With r²SCAN+rVV10 with HSE06 band edges, we obtain for Al on Sn's site in Ag2SnSe3 (Imm2) (in the growth that favours it most) a formation energy with Fermi level in mid gap of 0.43 eV.

Calculations on the (01-12) face of trigonal LaSc(PO4)2 (P-3m1, #164) (terminated by 2 O, with O beneath) with r²SCAN yield a filled surface states above valence top of 0.84 eV and a tensile surface stress averaged over directions of 0.7 N/m.

With r²SCAN, we obtain for Ba2AmTaO6 (C2/m) an energy above hull of 0.0 meV/atom, a cohesive energy of 6.40 eV/atom, a density of 8.40 g/cm³ and a formation energy with spin-orbit coupling of -3.275 eV/atom.

Calculations on monoclinic YBi2InO6 (P2_1/c, #14) with r²SCAN yield a field gradient Vzz (In) of 2.31 ×10²¹ V/m², a field gradient's asymmetry (In) of 0.68, a quadrupole coupling size (In) of 43.2 MHz and a highest NQR line (In) of 6.92 MHz.

Calculations on Hf3Ru2Pd (P4/mmm) with r²SCAN yield a shear modulus of 69.1 GPa, a Young's modulus of 185 GPa, a Poisson ratio of 0.34, a density of 13.5 g/cm³, a hydrostatic bulk modulus of 188 GPa and a universal anisotropy index of 0.35.

Calculations on tetragonal Ag2InAsTe4 (I-4, #82) with r²SCAN+rVV10 yield an energy of formation of -0.1 eV per atom.

With HSE, we obtain for monoclinic CaBi2SnO8 (C2/m, #12) a calculated least direct gap of 1.17 eV.

With r²SCAN, we obtain for cubic Y12Co6Sn (Im-3, #204) a nearest neighbours (Co–Co) of 2.16 Å, a nearest neighbours (Y–Co) of 2.71 Å and a nearest neighbours (Y–Sn) of 3.49 Å.

Calculations on tetragonal Co2NiGe (P4/mmm, #123) with r²SCAN yield an interband ε2 (0.5 eV) of 38, an interband ε2 (0.75 eV) of 45, an interband ε2 (1 eV) of 41, an interband ε2 (1.25 eV) of 46, an interband ε2 (1.5 eV) of 35 and an interband ε2 (2 eV) of 35.

Calculations on monoclinic La2SnBi6 (C2/m, #12) with r²SCAN+rVV10 yield a reflectance (450 nm) of 61 %, a reflectance (550 nm) of 62 %, a reflectance (633 nm) of 63 % and a reflectance (650 nm) of 63 %.

With GGA-PBEsol, we obtain for tetragonal copper zinc tin sulfide (Cu2ZnSnS4) (I-4, #82) (-1.2% equibiaxial strain in (001)) (remark: without LO-TO splitting) a top optical phonon of 344 cm⁻¹. Experiment gives unstrained Cu2ZnSnS4 (I-4) a highest zone-centre phonon of 352 cm⁻¹ (single crystal, polarised Raman scattering).

Calculations on tetragonal Ag2Cu2TiS4 (I-42m, #121) with GGA-PBEsol (remark: doubtful) yield a mean electron mass of 0.90 electron masses.

With r²SCAN with HSE06 band edges, we obtain for crystalline Lu on amorphous ZrO2 with 2 O/nm² between them (remark: a learned potential made the glass; doubtful) a hole barrier of 4.377 eV.

Calculations on tetragonal Mg3Sb (I4/mmm, #139) with r²SCAN yield an energy of formation of -0.2 eV per atom.

With r²SCAN, we obtain for TaW5 (Cmmm) an elastic constant (C11) of 485 GPa, an elastic constant (C12) of 193 GPa, an elastic constant (C13) of 225 GPa, an elastic constant (C22) of 512 GPa, an elastic constant (C23) of 193 GPa and an elastic constant (C33) of 486 GPa.

With r²SCAN, we obtain for trigonal barium metatantalate (BaTa2O6) (P-31m, #162) an energy above hull of 17 meV/atom, a cohesive energy of 7.15 eV/atom, a density of 7.02 g/cm³ and a formation energy with spin-orbit coupling of -3.263 eV/atom. Experimentally, BaTa2O6 (hexagonal, P6/mmm) has a density of 7.65 g/cm³ (experimental density).